Calculations on A15 Nb₃Ge (Pm-3n, cubic) with PBEsol+DMFT yield a maximum PM-phase persistent d-shell moment of 0.158 Bohr magnetons and a largest instantaneous d-electron local moment of 1.727 Bohr magnetons.
Calculations on C10H8F2O2 (P1) with HSE06 yield a calculated VBM–CBM gap of 4.61 eV.
Calculations on Ca3Ti2Si3O12 (Ia-3d) with HSE06 yield a calculated VBM–CBM gap of 3.12 eV.
With r²SCAN+rVV10, we obtain for hexagonal antiperovskite Ba₃BiN an enthalpy of formation of -1.09 eV atom⁻¹.
With r2SCAN, we obtain for Mg₃Sn (P6₃/mmc, hexagonal) a ħω_p of 6.11 eV, a root-mean-square Fermi velocity of 8.34 ×10⁵ m/s, a ρλ of 11.6 ×10⁻¹⁶ Ω m², a ħω_p,min of 5.80 eV, a largest intraband plasma frequency of 6.67 eV and a best-axis ρλ of 10.0 ×10⁻¹⁶ Ω m².
With r2SCAN, we obtain for Mg₄Pd₅Sn₆ (R3m, rhombohedral) a hyperbolic spectral bandwidth Δ(ħω) of 0.00 eV and a mean imaginary part of the interband dielectric function from 800 to 2500 nm of 27.
With r2SCAN, we obtain for CeYPdSe₃ (Cmcm, orthorhombic) a largest spin magnetic moment in an atom-centered sphere of 1.02 Bohr magnetons.
Calculations on Hf₃Ti₃Sn (P6₃/m, hexagonal) with r2SCAN yield an atomic volume of 20.0 Å³ per atom.
With r2SCAN, we obtain for Sr₃Zn₂Ga₄ (P-6m2, hexagonal) a volume-normalised absorption cross-section of a small spherical particle in water over 400–700 nm of 22 μm²/μm³ and a volume-normalised absorption cross-section of a small spherical particle in water over 700–1350 nm of 7.2 μm²/μm³.
Calculations on Sc₅GeO₅ (C2/m, monoclinic) with r2SCAN yield an atomic volume of 14.5 Å³ per atom.
With r²SCAN+rVV10, we obtain for glassy Hf-Si-La-O (cation ratio Hf:Si:La = 52:32:16) (remark: a learned potential made the glass; this method failed its lab check; its conductivities tend to be low) an Allen–Feldman thermal conductivity κAF at T = 600 K of 0.767 W m-1 K-1.
Calculations on V(O)-mediated F(O) diffusion in polar orthorhombic HfO₂ (charge state +1) with RPA+ on r²SCAN's orbitals (remark: At the highest saddle the closed shell isn't the lowest electronic state; If the spin changes on the way, to 2 unpaired electrons, the barrier in r2SCAN could be as low as 2.42 eV; If the spin changes on the way, to 2 unpaired electrons, the barrier in HSE06 could be as low as 2.57 eV; In r2SCAN, in the smaller cell, this record's own spin lies at only 1.73 eV at the highest saddle of the path with 2 unpaired electrons; r2SCAN's gap at that k-point is only 0.37 eV in one structure, and the RPA is unsure at small gaps; this method missed its lab check) yield a migration energy Em parallel to [0 0 1] of 2.69 eV.
Calculations on Ba₂CuPO (P2₁/m, monoclinic) with r2SCAN yield a modulus of elasticity in shear of 28.5 GPa, a modulus of elasticity of 72.8 GPa, a Poisson's ratio of 0.28, a volumetric mass density of 5.40 g/cm³, an incompressibility K of 53.3 GPa and a universal anisotropy index A^U of 0.46.
With r²SCAN+rVV10, we obtain for CsMgBiPo3 (P21/m) an abs(CQ) for Mg of 2.10 MHz, a maximum magnesium nuclear quadrupole resonance (NQR) frequency of 0.605 MHz, an electric field gradient Vzz at Bi of -9.28 ×10²¹ V/m², an EFG asymmetry (Bi) of 0.20, an abs(CQ) for Bi of 94.6 MHz and a maximum bismuth nuclear quadrupole resonance (NQR) frequency of 15.7 MHz.
With r²SCAN with spin–orbit coupling, we obtain for C₄H₁₄Cl₄N₂Sn (P2₁/c, monoclinic) a valence-band spin splitting Δv of 0.00 meV, a coefficient α of the SOC-induced valence-band spin splitting of 0.00 eV Å, a spin-orbit-induced spin splitting in the conduction band of 0.00 meV and a CB spin-splitting coefficient α of 0.00 eV Å.
With r2SCAN, we obtain for the (001) face of FeSb₂O₆ (P4₂/mnm, tetragonal) (top layer FeO₂, then SbO₂ and, on the other side, top layer SbO₂, then SbO₂) an avg. surface energy γs of 1.01 J m⁻² and a mean direction-averaged surface stress (tensile positive) of 1.1 N/m.
With r2SCAN, we obtain for Sr2NiPd3Ga4 (P-4m2) a calculated VBM–CBM gap of 0.00 eV.
With r2SCAN, we obtain for Sr₃Ga₂As₄ (C2/m, monoclinic) (+0.5% uniaxial strain parallel to [010]) a first-shell As bond distance (max.) of 2.644 Å and a mean lateral strain ε_lat of 0.005 %.
Calculations on WMo₃Te₂Se₆ (P-6m2, hexagonal) with r²SCAN with spin–orbit coupling yield a valence-band spin splitting Δv of 410 meV and a spin-orbit-induced spin splitting in the conduction band of 4 meV.
With r²SCAN+rVV10 shifted to the HSE06 gap, we obtain for Ba4SnP4 (P42/nmc) an index of refraction at 589 nm for light polarized perpendicular to the c-axis of 3.21 and a n (E ∥ c, λ = 589 nm) of 3.22.
With PBEsol, we obtain for Gd₂MnIr₄As₃ (P-4m2, tetragonal) (remark: doubtful) a mean density of states in a window of roughly ±0.2 eV centred on EF of 0.502 states/eV per atom and a spin polarization near the Fermi level of 1.35 %.
Calculations on ZnSnSb₂ (I-42d, tetragonal) with SOGGA yield a calculated VBM–CBM gap of 0.00 eV. Experiment gives it a band gap of 0.4 eV (chalcopyrite).
With PBEsol, we obtain for orthorhombic FeSi₂ (at 6 GPa) an atomic volume of 11.8 Å³ per atom. Measurements on FeSi2 (Cmce) at ambient pressure find a volume of 12.54 Å³/atom (diffraction).
Calculations on MnAu₈Zn₂ (C2/m, monoclinic) with r2SCAN yield an orbital-resolved DOS at EF for Mn 3d (eV⁻¹ per Mn atom) of 0.21, an orbital-resolved DOS at EF for Au 5d (eV⁻¹ per Au atom) of 0.058 and an orbital-resolved DOS at EF for Zn 3d (eV⁻¹ per Zn atom) of 0.005.
Calculations on SrIn₇ (Fm-3m, cubic) with r2SCAN yield a N(EF) of 0.53 per eV per atom.
Calculations on Au₃Ag₅ (I-4m2, tetragonal) with HSE06 yield a mean density of states in a window of roughly ±0.2 eV centred on EF of 0.205 states/eV per atom.
With r2SCAN, we obtain for the (321) face of Ti₁₀CoAs₅ (I422, tetragonal) a surface formation energy of 1.83 J m⁻².
Calculations on free holes in IrSe₂ (Pnma, orthorhombic) with r²SCAN with spin–orbit coupling (remark: The undoped crystal's own electrons and holes change the coefficient by 10 μV/K or more up to 10²¹ per cm³ at 300 K, up to 10²¹ at 600 K and up to 10²¹ at 900 K, and the second set's often at heavier doping and lower temperature too. Those values hang on the overlap, and on giving electrons and holes the same relaxation time. r2SCAN can close a real gap. HSE06 gives these bands no gap) yield a (PF/τ)_max (300 K) of 5.5 ×10¹⁰ W/(m K² s), a (PF/τ)_max (600 K) of 10 ×10¹⁰ W/(m K² s) and a (PF/τ)_max (900 K) of 8.7 ×10¹⁰ W/(m K² s).
With r²SCAN+rVV10, we obtain for Cs3KBi2O5 (Cm) an effective mass of electrons of 2.00 m0.
With r2SCAN, we obtain for AgSiP (R3m, rhombohedral) a most intense Raman peak of 527 cm^-1, a percentage of the total Raman spectral area in the strongest line of 44, a Raman efficiency dS/dΩ of the most intense line of 1400 ×10⁻⁹ per cm per sr, a differential Raman cross section per unit volume summed over all lines of 3200 ×10⁻⁹ per cm per sr and a directionally averaged high-frequency permittivity of 11.82.
Calculations on CuAgSe₄O₁₀ (P-1, triclinic) with PBEsol+U yield a highest spin magnetic moment among all atomic sites of 0.579 Bohr magnetons.
With PET-OMat-S (machine-learned potential), we obtain for BaSrNiVO6 (F-43m) an atomic volume of 12.6 Å³ per atom.